Computed values

NbUBaO$_6$ (space group P$\bar{3}$1c) by r2SCAN+U -> shortest Nb–O distance 2.00 Å, shortest U–O distance 2.15 Å, shortest Ba–O distance 2.73 Å
UNd$_2$S$_5$ (space group Pnma) by r2SCAN meta-GGA -> m$_e$*[100] 0.76 m_0, electron effective mass along b 0.76 m_0, m$_e$* along c 1.0 m_0
ordered AlP$_{0.5}$Sb$_{0.5}$ (space group P3m1), biaxially strained by +3% in the (0001) plane by DFT (PBEsol) -> minimum optical phonon frequency ω$_{min}$ at the Γ point (imaginary modes negative) 66.57 1/cm
LaAg2BiS4 (space group P2/m) by HSE06+SOC -> intrinsic thermopower at 600 K 146 μV K⁻¹, intrinsic thermopower at 900 K 137 μV K⁻¹
Ru$_2$SrO$_6$ (space group P$\bar{3}$1m) by DFT (PBEsol) (remark: without LO-TO splitting) -> highest optical phonon frequency at Γ 653 1/cm [measured: highest zone-centre phonon = 632.5 cm⁻¹ (layered hexagonal, Ru honeycomb, powder, 300 K, polarized Raman)]
CuTi$_4$Hf (space group P4/mmm) by r2SCAN meta-GGA -> absorptive part of the interband relative permittivity at 0.5 eV 74, absorptive part of the interband relative permittivity at 0.75 eV 64, absorptive part of the interband relative permittivity at 1 eV 46, absorptive part of the interband relative permittivity at 1.25 eV 37, absorptive part of the interband relative permittivity at 1.5 eV 34, absorptive part of the interband relative permittivity at 2 eV 21
In$_4$PtSc$_5$ (space group P4/mmm) by r2SCAN meta-GGA -> net μ$_{spin}$ (SOC) 0.25 μB per formula unit
Pr3BiO6 (space group R-3) by HSE06 hybrid DFT -> enthalpy of formation -2.8 eV per atom